DFT results

1. ReScC<sub>2</sub> (R-3m): DFT (r2SCAN) energy of formation -0.3 eV/atom
2. GaSr<sub>2</sub>SbO<sub>6</sub> (P4/mmm): DFT (r2SCAN) theoretical band gap 1.3 eV; vs experimental value: GaSr2SbO6 (I4/m): band gap = 3.52 eV (powder, 295 K, diffuse reflectance)